Computed values

Compound & Space group & Case & Theory & Remark & Result & observed \\
\hline
RbSr$_4$B$_3$O$_9$ & Ama2, orthorhombic & electrons in the conduction band & r2SCAN + SOC & - & absolute Seebeck coefficient S(T = 900 K) at doping level N = 1e+18 cm⁻³ -545 μV K⁻¹; absolute Seebeck coefficient S(T = 900 K) at doping level N = 1e+19 cm⁻³ -348 μV K⁻¹; absolute Seebeck coefficient S(T = 900 K) at doping level N = 1e+20 cm⁻³ -165 μV K⁻¹ & - \\
Pd$_2$Ba$_2$Si$_3$Ge$_3$ & C2, monoclinic & - & HISS & - & volume per atom 20.5 Å3/atom & - \\
Bi$_3$RhSr$_3$ & C2/m, monoclinic & - & r2SCAN+rVV10 & - & occupation n_4d per Rh atom 8.6; mean energy of the filled rhodium 4d states measured from the Fermi level -1.96 eV; occupation n_6s per Bi atom 1.8; mean energy of the filled bismuth 6s states measured from the Fermi level -10.69 eV; occupation n_6p per Bi atom 4.2; mean energy of the filled bismuth 6p states measured from the Fermi level -2.15 eV & - \\
P-4m2 InGaP$_2$(100) [zincblende (110)] deposited on Fddd Ag$_2$SeO$_4$(011) & - & - & r2SCAN+rVV10 & - & work of separation 1.21 J m⁻²; shortest nearest-neighbor distance across the interface 2.20 Å; interface dipole Δ -0.252 eV & - \\
Zr$_2$CN & Pmmn, orthorhombic & 2 + 2 superlattice & r²SCAN & - & volume per atom 12.6 Å3/atom & - \\
AlTlPo$_2$ & I4/mcm, tetragonal & (1 0 1) surface plane, 8.1 Å film & LDA & - & calculated minimum direct band gap 1.027 eV & - \\
ZnPdSc & I4mm, tetragonal & - & r²SCAN & - & average QTAIM charge of Sc 1.56 e; average QTAIM charge of Pd -1.20 e; average QTAIM charge of Zn -0.36 e & - \\
hexagonal LiO & P63/mmc & -0.8% biaxial strain in the (0001) plane & GGA-PBEsol & - & calculated minimum direct band gap 2.091 eV & unstrained LiO (P63/mmc): optical gap 3.0 eV (powder, 295 K, UV/Vis diffuse reflectance) \\
In2IrO6 & P42/mnm & (100) surface, ending in O over 2 O & r²SCAN & - & work function φ 6.96 eV & - \\
P6$_3$/mmc Tb(10-10) deposited on Fm-3m YSe(100) & - & - & r2SCAN+rVV10 & - & work of separation 1.33 J m⁻²; shortest nearest-neighbor distance across the interface 2.81 Å; ΔΦ (film relative to the substrate) 0.705 eV & - \\
Sr2Pd5As4 & Fmmm & - & r²SCAN & - & intraband plasma frequency 2.78 eV; Fermi velocity v$_F$ (rms) 3.98 ×10⁵ m/s; λ × ρ$_0$ 26.6 ×10⁻¹⁶ Ω m²; lowest plasma frequency ω$_p$ 2.45 eV; ħω_p (max) 3.07 eV; figure of merit ρλ along the optimal transport axis 22.3 ×10⁻¹⁶ Ω m² & - \\
ZnTi$_2$N & Cmcm, orthorhombic & - & r2SCAN+rVV10 & - & compression modulus 169 GPa & - \\
Y3S2 & R-3m & - & r²SCAN & - & compression modulus 77 GPa & - \\
glassy 84.4SiO$_2$·15.6Y$_2$O$_3$ & - & - & HSE & a learned potential made the glass & calculated E$_g$ (with band tails) 5.723 eV & - \\
SnCoLa$_4$ & C2/m, monoclinic & - & r²SCAN & - & formation enthalpy -0.37 eV per atom & - \\
Pd$_3$As$_2$O$_8$ & P-1, triclinic & at 600 K & r²SCAN & - & a-axis κ$_{ph}$ within one 100 nm crystallite 3.7 W/m·K; single-grain lattice thermal conductivity κ$_l$ (b axis, 100 nm grain) 2.0 W/m·K; lattice thermal conductivity along the c axis within a single 100 nm grain 2.9 W/m·K & - \\
AlGaN$_2$ & P3m1, trigonal & P3m1 order with 25% unlike pairs & r²SCAN & - & volume per atom 10.9 Å3/atom & - \\
Ga$_2$Zn$_3$Ca$_3$ & Cmcm, orthorhombic & - & r²SCAN & - & nearest-neighbour bond length d(Zn–Ga) 2.55 Å; nearest-neighbour bond length d(Ca–Zn) 3.08 Å & - \\
Al$_2$Cu$_2$TeS$_3$ & C2, monoclinic & (0 0 1) surface plane, outermost layer S, subsurface Al, from the bulk band edges & r²SCAN & - & surface electron affinity (EA) 4.10 eV & - \\
WPdP$_2$ & P6$_3$/mmc, hexagonal & (10-10) surface plane, 11.8 Å film & r²SCAN & - & E$_{surf}$ 1.49 J m⁻² & - \\
Ga$_5$IrY & P4/mmm, tetragonal & - & r²SCAN & - & ε′(633 nm) 0.80; imaginary part of the dielectric function at 633 nm 22 & - \\
In2Si2O7 & C2/m & - & Boltzmann equation in r2SCAN & - & relative coherence contribution to the lattice thermal conductivity at room temperature (BTE, r2SCAN) 2.75 %; max/min LTC anisotropy at room temperature (DFT-r2SCAN + BTE) 1.33; smallest principal value of the lattice thermal conductivity tensor at room temperature calculated with the r²SCAN functional 8.17 W/m·K; mean relative phonon linewidth at room temperature (BTE, r2SCAN) 1.63 %; mean κ$_{lat}$ at room temperature obtained by solving the phonon Boltzmann equation with r2SCAN force constants 9.36 W/m·K & - \\
Au4Zn3In & P4/mmm & neutral Zn vacancy (site 2 of 3), 32-atom cell, from the pure elements & r2SCAN+D3(BJ)-ATM+SOC & - & defect formation enthalpy ΔH$_f$ 0.50 eV & - \\
Fe$_4$NbHf$_5$ & P4/mmm, tetragonal & (1 0 1) surface plane, 6.1 Å film & N12 & doubtful & electronic DOS in a window of about ±0.2 eV centered on the Fermi energy 1.163 states/eV per atom & - \\
NiAl(110) on TaN-ended Ta2N(−12−11) (ε-Fe2N structure) & - & - & r2SCAN+rVV10 & - & work of separation 3.48 J m⁻²; interfacial work of adhesion (bounded above by 2γ of the metal) 3.48 J m⁻²; interface spacing 2.12 Å & - \\
AlBN$_2$ & P3m1, trigonal & +1% biaxial strain in the (0001) plane & GGA-PBEsol & - & frequency of the lowest Γ-point optical mode (negative values denote imaginary frequencies) 301.7 cm^-1; average κ$_L$ at room temperature 18.89 W/m·K; in-plane (⊥ c) lattice thermal conductivity at room temperature 13.87 W/m·K; κ$_L$ along the c axis at room temperature 28.94 W/m·K; directionally averaged lattice thermal conductivity at room temperature without isotope scattering 19.01 W/m·K & - \\
Rh$_2$Ni$_2$Ti$_3$ & C2/m, monoclinic & - & r²SCAN & - & unscreened plasma energy of the conduction electrons 2.85 eV; smallest eigenvalue of the unscreened plasma frequency tensor 2.51 eV; energy of the lowest plasmon mode 12.69 eV; total solar absorptance of an opaque surface 40 %; T$_{lum}$ (film thickness 10 nm) 15 %; hyperbolic window width 0.00 eV & - \\
MgAg$_2$GeTe$_4$ & I-42m, tetragonal & (1 1 0) surface plane, outermost layer MgGeTe$_2$, subsurface Te, from the bulk band edges & HSE & - & E$_{vac}$ − E$_{VBM}$ 5.28 eV & - \\
Ba2HfS4 & Pnma & - & HSE & - & calculated smallest direct gap 3.35 eV; calculated energy gap including spin-orbit interaction 3.35 eV; calculated smallest direct gap including spin–orbit coupling (SOC) 3.35 eV & - \\
BiY$_2$O$_2$ & I4/mmm, tetragonal & - & r2SCAN+rVV10 & - & compression modulus 79 GPa & - \\
PtPd$_5$Ta$_4$ & Cmmm, orthorhombic & - & PET-OMat-S (machine-learned potential) & without LO-TO splitting & ω$_{max}$(Γ) 193 cm^-1 & - \\
SnYSe & P4/nmm, tetragonal & - & r2SCAN+rVV10 & - & elastic constant C$_{11}$ 134 GPa; elastic constant C$_{12}$ 64.2 GPa; elastic constant C$_{13}$ 33.2 GPa; elastic constant C$_{33}$ 133 GPa; elastic constant C$_{44}$ 27.2 GPa; elastic constant C$_{66}$ 76.1 GPa & - \\